Computed values

Formula; Symmetry; Theory; Result; expt.
hcp Hf; P63/mmc; r²SCAN; "S_vib(50 K) 6.3 J/(mol K); S_vib(100 K) 17.9 J/(mol K); S_vib(200 K) 33.4 J/(mol K); S_vib(298 K) 43.0 J/(mol K); S_vib(600 K) 60.2 J/(mol K); S_vib(1000 K) 72.9 J/(mol K)"; standard entropy 43.6 J/(mol K) (298.15 K, evaluated compilation)
MnCu5Sn2; P4/mmm; r²SCAN; "E_hull 82 meV/atom; cohesion energy 3.60 eV per atom; DOS(EF) 0.27 per eV per atom; bare linear specific-heat coefficient γb 5.12 mJ/(mol K²); density 8.75 g cm⁻³; heat of formation with spin-orbit effects included 0.050 eV per atom"; -
Ti3C2N; I4/mmm; r²SCAN; "lowest ω_opt(Γ) (< 0 if imaginary) 258.0 1/cm; mean coefficient of linear thermal expansion at T = 300 K 6.059 ppm/°C; Gruneisen gamma at 300 K 1.700; isobaric heat capacity at 300 K 106.50 J/(mol K); S at 298.15 K 80.40 J/(mol K)"; -
Y2Mn3FeGe4; P-4m2; r²SCAN; "E_hull 2 meV/atom; cohesion energy 4.37 eV per atom; DOS(EF) 0.48 per eV per atom; bare linear specific-heat coefficient γb 11.2 mJ/(mol K²); density 6.48 g cm⁻³"; -